{"compound": "Ag2CdGeTe2Se2", "space_group": "C2", "method": "PET-OMAD-S (machine-learned potential)", "lowest q = 0 optical phonon frequency ν_opt (minus sign if imaginary) [cm-1]": 26.87}
{"compound": "scandium indium gallium nitride Sc3In2GaN6", "space_group": "P3m1", "method": "optPBE-vdW", "stiffness matrix element C13 [GPa]": 97.08, "stiffness matrix element C33 [GPa]": 168.8, "stiffness matrix element C44 [GPa]": 47.35, "VRH Poisson's ratio": 0.336, "isotropic aggregate V_P [km s⁻¹]": 6.362, "polycrystalline transverse sound velocity [km s⁻¹]": 3.163}
{"compound": "rubidium erbium oxide RbErO2", "space_group": "R-3m", "system": "(11-20) surface plane, 3.4 Å film", "method": "r²SCAN", "remark": "doubtful: the cell isn't fully relaxed", "largest atomic spin magnetic moment [μ_B]": 2.925}
{"compound": "calcium manganese oxide Ca2MnO3", "space_group": "Immm", "system": "+1.2% uniaxial strain along [010]", "method": "r²SCAN", "magnetic moment per atom [Bohr magnetons per atom]": 0.00}
{"compound": "lanthanum nickel tin phosphide LaNi2SnP", "space_group": "P4/nmm", "method": "r²SCAN", "K_0 [GPa]": 110}
{"compound": "BiP5O14", "space_group": "Pnma", "method": "HSE06", "calculated VBM–CBM gap [eV]": 7.02}
{"compound": "Zn8Se7S", "space_group": "F-43m", "system": "lithium substituting for zinc (Li_Zn), site 16e at 0.62 0.62 0.62", "method": "HSE06", "(−/0) thermodynamic transition level above the valence band edge [eV]": 0.12, "(−/0) thermodynamic transition level below the conduction band edge [eV]": 2.35}
{"compound": "La-Cu-Au compound LaCu4Au", "space_group": "F-43m", "method": "r²SCAN", "bare Drude plasma energy [eV]": 3.61, "first (lowest) plasmon energy [eV]": 11.21, "total solar absorptance of an opaque surface [%]": 41, "daylight transmittance of a 10 nm film [%]": 18, "mean interband ε″ (800–2500 nm)": 31}
{"compound": "Au-Cu-In compound Au4CuIn", "space_group": "P3m1", "method": "HSE06", "remark": "doubtful: it includes the strain energy of another functional's geometry", "ΔH_f [eV atom⁻¹]": 0.03}
{"compound": "Fe-Ni-Pt compound FeNiPt4", "space_group": "Cmmm", "method": "r²SCAN", "CIELAB lightness L*": 87, "CIELAB a*": -1, "b* coordinate in CIELAB colour space": 2, "chroma in the CIE L*a*b* colour space": 2}
{"compound": "Sc-Rh-Zn compound ScRh4Zn3", "space_group": "R-3m", "method": "r²SCAN", "Sc 3d contribution to N(E_F) in states per eV per Sc atom": 0.18, "Rh 4d contribution to N(E_F) in states per eV per Rh atom": 0.58, "Zn 3d contribution to N(E_F) in states per eV per Zn atom": 0.017}
{"compound": "NaZnAsS3", "space_group": "P21/m", "method": "r2SCAN+rVV10 shifted to the HSE06 gap", "calculated energy difference ΔE (absorption onset minus band gap) [eV]": 0.18, "photon energy at which the direct absorption coefficient reaches 10 μm⁻¹ [eV]": 2.90, "coefficient of direct absorption for 589 nm light [per μm]": 0.00, "ideal PCE at 0.5 μm absorber thickness (direct transitions only) [%]": 16.9}
{"compound": "H6SiC2P2O6", "space_group": "R-3", "method": "r2SCAN+rVV10", "energy barrier for interlayer sliding [meV/Å^2]": 1.00, "interlayer slip barrier (harder-to-shear interface if there are two) [meV/Å^2]": 1.00}
{"compound": "Zr2Sn2S7Se", "space_group": "P3m1", "method": "rVV10", "lowest q = 0 optical phonon frequency ν_opt (minus sign if imaginary) [cm-1]": 18.75}
{"compound": "LaZnAsO(10-14)", "space_group": "R-3m", "system": "top layer ZnO, then LaAs", "method": "r²SCAN", "change in distance of the outermost O atoms from the slab midplane on relaxation [angstrom]": -0.31, "change in distance of the outermost Zn atoms from the slab midplane on relaxation [angstrom]": -0.52}
{"compound": "TaIrGe", "space_group": "F-43m", "system": "on the lattice of TaIrSi", "method": "GW (G0W0@PBEsol)", "calculated VBM–CBM gap [eV]": 1.25, "experiment": "unstrained TaIrGe (cubic half-Heusler (LiAlSi-type), F-43m): band gap 1.64 eV (ceramic, 300 K, UV-vis diffuse reflectance)"}
{"compound": "Cs2Bi2Al2O7", "space_group": "P-3m1", "method": "r²SCAN", "mean atomic volume [A^3/atom]": 20.1}
{"compound": "Ca-Au-In compound Ca5Au6In", "space_group": "Immm", "method": "r²SCAN", "CIELAB lightness L*": 83, "CIELAB a*": 3, "b* coordinate in CIELAB colour space": 9, "chroma in the CIE L*a*b* colour space": 10}
{"compound": "cesium samarium cadmium selenide CsSmCdSe3", "space_group": "Cmcm", "method": "r2SCAN and r2SCAN+rVV10", "ε_s": 11.5}
{"compound": "ScZrAg6", "space_group": "Pmm2", "method": "r²SCAN", "reflectivity at 450 nm [%]": 43, "reflectivity at 550 nm [%]": 52, "reflectivity at 633 nm [%]": 57, "reflectivity at 650 nm [%]": 57}
{"compound": "Y-Ag-In compound Y2AgIn2", "space_group": "P4/mbm", "method": "r²SCAN", "ΔH_f [eV atom⁻¹]": -0.48}
{"compound": "Ni2Pd4Cu3Al3", "space_group": "P3m1", "method": "SevenNet-l3i5 (machine-learned potential)", "ΔH_f [eV atom⁻¹]": -0.43}
{"compound": "Y2NS(10-11)", "space_group": "R-3m", "system": "top layer S, then Y and, on the other side, top layer Y, then N", "method": "r²SCAN", "mean specific surface energy [J/m2]": 1.50, "average isotropic surface stress (positive = tensile) [N/m]": 1.9}
{"compound": "Y3Sb5O12", "space_group": "I-43m", "method": "HSE06", "magnetic moment per atom [Bohr magnetons per atom]": 0.00}